According to HSE06 hybrid DFT, the scandium indium aluminum nitride Sc2In3AlN6 in C2/m, No. 12 has a calculated lowest direct band-gap energy E_dir of 3.191 eV.
According to revPBE+D3, B3 AlSb (under uniaxial strain of +1.5% in the [110] direction) has a calculated lowest direct band-gap energy E_dir of 1.396 eV. When unstrained AlSb (zincblende, F-43m) is measured, the smallest direct gap is 2.22 eV (298 K, electroreflectance).
According to PBE0@PBE, InAl2P2As in I-4m2, No. 119 has a calculated lowest direct band-gap energy E_dir of 3.155 eV.
At the HSE06@PBE level, stishovite (SiO2) (under an applied pressure of 16 GPa) shows a calculated lowest direct band-gap energy E_dir of 8.393 eV. Experimentally, SiO2 (P42/mnm) at ambient pressure has an optical gap of 8.75 eV (single crystal, 290 K, optical absorption threshold).
According to PBE0, WMo3Se8 in P-6m2 (+1.5% shear strain between [0001] and [11-20]) has a calculated lowest direct band-gap energy E_dir of 2.570 eV.
At the HSEsol level, a 2D sheet of Bi2SeTe2 shows a calculated lowest direct band-gap energy E_dir of 1.666 eV.
At the HSE06@PBE level, wurtzite SiGe shows a calculated lowest direct band-gap energy E_dir of 1.073 eV.
At the revPBE level, wurtzite AlN in P63mc (+2% biaxial strain in the (0001) plane) shows a calculated lowest direct band-gap energy E_dir of 3.800 eV. As measured, unstrained AlN (P63mc) has a band gap of 6.1 eV.
At the HSE06@PBE level, the zirconium tin sulfide ZrSn2S6 in C2/m, No. 12 (ε_biax = -0.75% in the (001) plane) shows a calculated lowest direct band-gap energy E_dir of 2.112 eV.
At the HSE06@PBE level, antifluorite Rb2Te in Fm-3m, No. 225 shows a calculated lowest direct band-gap energy E_dir of 2.912 eV.
At the DFT (PBEsol) level, a (11-20)-oriented surface of gallium aluminum nitride GaAlN2 in R3m, No. 160 (4.7 Å slab) shows a calculated lowest direct band-gap energy E_dir of 1.438 eV.
At the GLLB-SC level, the copper scandium oxide CuScO2 in R-3m, No. 166 shows a calculated lowest direct band-gap energy E_dir of 3.705 eV. Measurements on CuScO2 (3-layer polytype, R-3m) find an optical gap of 3.88 eV (powder, UV-vis absorption spectra).
At the HSEsol level, Zn2STe in P-4m2, No. 115 (ε_biax = +1.5% in the (001) plane) shows a calculated lowest direct band-gap energy E_dir of 1.835 eV.
At the HSE06 hybrid DFT level, 3C-SiC in F-43m (+1% uniaxial strain along [110]) shows a calculated lowest direct band-gap energy E_dir of 5.659 eV. Measurements on unstrained SiC (cubic, F-43m) find a smallest direct gap of 6.0 eV (300 K).
At the PBE+D3(BJ) level, a 2D sheet of Sb4SSe2Te3 in Cm, No. 8 (2L) shows a calculated lowest direct band-gap energy E_dir of 0.408 eV.
At the HSE06+D3(BJ)-ATM level, fluorite-type SrCl2 (+2% biaxial strain in (001), no Poisson relaxation) shows a calculated lowest direct band-gap energy E_dir of 6.740 eV. In the lab, unstrained SrCl2 (Fm-3m) shows a band gap of 7.5 eV (Cl K and L2).